Q: What does r2SCAN meta-GGA give for the Ca-Pd-Au compound Ca₃Pd₂Au₂ (space group #12)?
A: The energy of formation is -0.69 eV/atom.

Q: What does r2SCAN meta-GGA give for YIn₃N₄ (yttrium indium nitride) (space group #36)?
A: The energy of formation is -0.49 eV/atom.

Task: estimate the r2SCAN0 result for CsLu7Se11 (space group Cmce).
Answer: energy of formation -2.21 eV/atom

Q: What does r2SCAN meta-GGA give for La₅Ge₅Si₂ (space group #12)?
A: The energy of formation is -0.83 eV/atom.

Q: What does GGA-PBEsol give for Ag2CuSbO4 (space group P1) (remark: doubtful)?
A: The energy of formation is -0.56 eV/atom.

In the lab, Cr5B3 (I4/mcm) shows a formation enthalpy of -248.9 kJ/mol (tetragonal, 298 K).
Q: What does PBE0 give for Cr₅B₃ (chromium boride) (space group #140)?
A: The energy of formation is 0.14 eV/atom.

In experiments on MoCuO4 (P-1), the formation enthalpy is -225 kcal/mol, or -1.63 eV/atom (298 K).
Task: estimate the r2SCAN-L result for MoCuO₄ (molybdenum copper oxide) (space group #65) (remark: doubtful: it includes the strain energy of another functional's geometry).
Answer: energy of formation -1.54 eV/atom

Q: What does r2SCAN+U give for Mo₃O₅ (molybdenum oxide) (space group #2)?
A: The energy of formation is -1.60 eV/atom.

Q: What does r2SCAN+rVV10 give for Ba₃AgBi₆Se₁₃ (barium silver bismuth selenide) (space group #11)?
A: The energy of formation is -0.94 eV/atom.

Q: What does r2SCAN meta-GGA give for Zr2TiPd3 (space group Cmmm)?
A: The energy of formation is -0.56 eV/atom.

Task: estimate the BEEF-vdW result for ordered Ti₃Mo₁.₅W₀.₅Al (space group #107).
Answer: energy of formation -0.21 eV/atom

Q: What does r2SCAN+U give for a random alloy of YTi0.125Al0.875O3 (space group Pnma)?
A: The energy of formation is -3.70 eV/atom.

Q: What does GGA-PBEsol give for Ag₂ZnGeSe₂S₂ (space group #5)?
A: The energy of formation is -0.32 eV/atom.

Task: estimate the r2SCAN+U result for Ni₃RhO₆ (nickel rhodium oxide) (space group #148).
Answer: energy of formation -0.93 eV/atom

Q: What does revTPSS give for SnHgS₂ (tin mercury sulfide) (space group #164) (remark: doubtful: it includes the strain energy of another functional's geometry)?
A: The energy of formation is -0.28 eV/atom.

Q: What does r2SCAN+rVV10 give for Gd₂SnO₅ (gadolinium tin oxide) (space group #8)?
A: The energy of formation is -3.10 eV/atom.

Task: estimate the r2SCAN+rVV10 result for Cd₂SnCl₈ (cadmium tin chloride) (space group #121).
Answer: energy of formation -1.25 eV/atom

Q: What does r2SCAN+rVV10 give for LiNb₂B₆ (lithium niobium boride) (space group #191)?
A: The energy of formation is -0.65 eV/atom.

Task: estimate the HSE06 hybrid DFT result for MgY2CoC (space group P4/mmm).
Answer: energy of formation -0.12 eV/atom

Task: estimate the r2SCAN+rVV10 result for the K-Ca-Cd-Bi compound K₂CaCdBi₂ (space group #72).
Answer: energy of formation -0.65 eV/atom

Task: estimate the r2SCAN+U result for Y3MnO6 (space group Ibca).
Answer: energy of formation -3.42 eV/atom

Task: estimate the r2SCAN meta-GGA result for Ta₂Cr₃Ge (tantalum chromium germanide) (space group #166).
Answer: energy of formation -0.13 eV/atom

Task: estimate the r2SCAN+rVV10 result for CsGaSe2 (space group C2/m).
Answer: energy of formation -1.14 eV/atom

Task: estimate the vdW-DF-C09 result for SrHf2Pt2 (space group I4/mmm) (remark: doubtful: it includes the strain energy of another functional's geometry).
Answer: energy of formation -0.83 eV/atom

Q: What does GGA-PBEsol give for Al6BAs7 (space group R3m)?
A: The energy of formation is -0.27 eV/atom.

Q: What does r2SCAN meta-GGA give for the Ca-Ir-Ga-Sn compound Ca₂Ir₂Ga₃Sn (space group #8)?
A: The energy of formation is -0.65 eV/atom.

Task: estimate the r2SCAN meta-GGA result for MoSb₂ (molybdenum antimonide) (space group #12).
Answer: energy of formation 0.01 eV/atom

Task: estimate the HSE06 hybrid DFT result for the Ba-Sr-Pd compound BaSr₃Pd (space group #221) (remark: doubtful: it includes the strain energy of another functional's geometry).
Answer: energy of formation -0.32 eV/atom

Experiment gives Bi2SeTe2 (R-3m) a formation enthalpy of -101.6 kJ/mol (powder, 298 K, EMF of concentration cells).
Q: What does RPA@r2SCAN give for tetradymite-type Bi₂SeTe₂ (space group #166)?
A: The energy of formation is -0.32 eV/atom.

Task: estimate the MACE-MPA-0 (machine-learned potential) result for Cu2ZnGeSeSTe2 (space group Cm).
Answer: energy of formation -0.29 eV/atom

Q: What does r2SCAN meta-GGA give for the Ta-Ni-Cu compound TaNi₄Cu (space group #216)?
A: The energy of formation is -0.19 eV/atom.

Task: estimate the DFT-LDA result for TiAl3N4 (space group Pm-3m).
Answer: energy of formation -1.84 eV/atom